(110) cubic AlNiRuNb surface (space group F$\bar{4}$3m, #216), film 4.3 angstroms in thickness; HISS; calculated energy gap: 0.0 eV
orthorhombic CoW$_{2}$B$_{2}$ (space group Immm, #71); DFT (r2SCAN); G: 228 GPa; Young's modulus E: 564 GPa; lateral contraction ratio ν: 0.24; crystal density: 14.7 g/cm^3; bulk modulus: 359 GPa; universal anisotropic index: 0.13
orthorhombic Pt$_{5}$Rh$_{6}$V (space group Cmmm, #65); DFT (r2SCAN); average net Bader charge per V atom: 1.37 e; average net Bader charge per Rh atom: 0.03 e; average net Bader charge per Pt atom: -0.31 e
Ga5As3Se3 (space group Pmm2); r2SCAN+rVV10; maximum phonon frequency: 299 cm^-1; highest longitudinal-optic mode frequency at the Brillouin zone centre: 299 cm^-1; mean phonon frequency: 173 cm^-1; Debye temperature θ$_{D}$ from the average phonon frequency: 331 K; width of the largest phonon bandgap: 0 cm^-1; zero-point vibrational energy: 32.1 meV/atom
monoclinic Pd$_{3}$Mg$_{2}$O$_{8}$ (space group C2/m, #12); hybrid DFT (HSE06); calculated E$_{g}$ (direct): 2.87 eV
triclinic MnFe$_{3}$Sb$_{2}$P$_{6}$O$_{24}$ (space group P1, #1); r2SCAN+U; electron effective mass m*: 5.20 m_0
tetragonal LaVO$_{4}$ (lanthanum vanadate) (space group I4$_{1}$/a, #88), under 1.5 GPa; r2SCAN+D3(BJ)-ATM; calculated energy gap: 3.5 eV [measured: LaVO4 (monoclinic monazite, P21/c) at ambient pressure: band gap 3.5 eV (powder)]
trigonal OsCrTlO$_{6}$ (space group P312, #149); DFT (PBEsol); cell parameter a: 5.085 Å; unit-cell edge length c: 5.620 Å; crystal density: 7.160 g/cm^3; nearest-neighbor distance averaged over all atoms: 1.970 Å; closest atom–atom distance: 1.884 Å
monoclinic Nd$_{4}$TlRb$_{2}$CsTe$_{8}$ (space group C2/m, #12), temperature: 300; r2SCAN+rVV10; maximum directional lattice thermal conductivity at 300 K from the Boltzmann transport equation with r2SCAN: 0.76 W/(m K); κ$_{L}$ (avg., isotopically pure, 300 K, r2SCAN-BTE): 0.68 W/(m K); four-phonon contribution to the total scattering rate of heat-carrying phonons at 300 K (dispersion-corrected r2SCAN): 21 %; phonon mean free path at 50% cumulative lattice thermal conductivity at 300 K (BTE, r2SCAN): 3.4 nm; aa component of the lattice thermal conductivity tensor at 300 K (BTE with r2SCAN force constants): 0.76 W/(m K); r2SCAN lattice thermal conductivity κ$_{L}$ in the b direction at 300 K from the phonon Boltzmann equation: 0.70 W/(m K)
orthorhombic GaPdYLa (space group Amm2, #38); DFT (r2SCAN); Pd–Ga nearest-neighbor distance: 2.66 Å; La–Pd nearest-neighbor distance: 2.84 Å; Y–Ga nearest-neighbor distance: 3.00 Å
hexagonal Fe$_{12}$Hf$_{2}$P$_{7}$ (space group P$\bar{6}$, #174), tantalum incorporated on the hafnium sublattice (18-fold site), sublattice concentration 1/4; PBEsol+DMFT; max. long-lived d moment (PM state): 0.464 μB; maximum equal-time d-shell moment: 1.803 μB
monoclinic GaTlSSe (space group C2/m, #12); DFT (r2SCAN); calculated min. direct gap: 1.085 eV
monoclinic Tl$_{3}$Na$_{2}$KBr$_{6}$ (space group C2/m, #12); r2SCAN+rVV10; electric field gradient V$_{zz}$ at K: 0.95 ×10²¹ V/m²; (V$_{xx}$ − V$_{yy}$)/V$_{zz}$ at the K site: 0.60; K NQCC (absolute value): 1.38 MHz; highest pure quadrupole resonance frequency of potassium: 0.732 MHz; electric field gradient V$_{zz}$ at Na: -0.27 ×10²¹ V/m²; (V$_{xx}$ − V$_{yy}$)/V$_{zz}$ at the Na site: 0.56
Ir7Cu (space group Fm-3m); PET-OMat-S (machine-learned potential); bulk modulus B: 299 GPa
tetragonal HfAuN (space group I4/mmm, #139); DFT (r2SCAN); ε′(633 nm): -0.74; dielectric loss factor ε″ at 633 nm wavelength: 6.5
orthorhombic BiLi$_{4}$K$_{2}$Sb (space group Pmm2, #25); DFT (r2SCAN); lowest zone-centre optic mode frequency (negative when imaginary): 65.07 cm^-1